Simulation summary

tetragonal Nd2Pd3Sb4 (space group P4/nmm, no. 129) | PET-OMat, harmonic, at constant volume, on a structure that the potential relaxed and DFT didn't | harmonic heat capacity at 298 K by a learned potential 219.6 J/(mol K)
Ag3Sn6As (space group P21/m) | PET-MAD, harmonic, at constant volume, on a structure that the potential relaxed and DFT didn't | harmonic heat capacity at 298 K by a learned potential 242 J/(mol K)
chalcopyrite lithium gallium diselenide (LiGaSe2), element: Se | a learned potential, harmonic, at constant volume, without any electrons' part, on a structure that the potential relaxed and DFT didn't | harmonic heat capacity at 298 K by a learned potential 90.0 J/(mol K); vs measured: LiGaSe2 (Pna21): heat capacity 96.2 J/(mol K) (295 K, calorimetry)
orthorhombic Cd2GaAsS2 (space group Cmc2_1, no. 36) | a learned potential, harmonic, at constant volume, on a structure that the potential relaxed and DFT didn't | harmonic heat capacity at 298 K by a learned potential 138.0 J/(mol K)
monoclinic SrC3 (space group C2/m, no. 12) | PET-MAD, harmonic, at constant volume, on a structure that the potential relaxed and DFT didn't | harmonic heat capacity at 298 K by a learned potential 68.8 J/(mol K)
orthorhombic BaPbCr2O5 (space group Pnma, no. 62) | PET-OMat, harmonic, at constant volume, on a structure that the potential relaxed and DFT didn't | harmonic heat capacity at 298 K by a learned potential 187.2 J/(mol K)
monoclinic Ti5Si2O (space group C2/m, no. 12) | PET-MAD, harmonic, at constant volume, on a structure that the potential relaxed and DFT didn't | harmonic heat capacity at 298 K by a learned potential 169.6 J/(mol K)
Ca3TiO5 (space group Pnma) | PET-MAD, harmonic, at constant volume, on a structure that the potential relaxed and DFT didn't | harmonic heat capacity at 298 K by a learned potential 178.2 J/(mol K)
Sc3Pt8In19 (space group P63/mmc), element: Sc | a learned potential, harmonic, at constant volume, without any electrons' part, on a structure that the potential relaxed and DFT didn't | harmonic heat capacity at 298 K by a learned potential 726 J/(mol K)
orthorhombic Na3C4S (space group Immm, no. 71) | a learned potential, harmonic, at constant volume, on a structure that the potential relaxed and DFT didn't | harmonic heat capacity at 298 K by a learned potential 132.8 J/(mol K)
monoclinic Ni2TiSiO6 (space group P2_1/c, no. 14) | PET-OMat, harmonic, at constant volume, on a structure that the potential relaxed and DFT didn't | harmonic heat capacity at 298 K by a learned potential 181 J/(mol K)
In3GaO6 (space group R-3) | a learned potential, harmonic, at constant volume, without any electrons' part, on a structure that the potential relaxed and DFT didn't | harmonic heat capacity at 298 K by a learned potential 192 J/(mol K)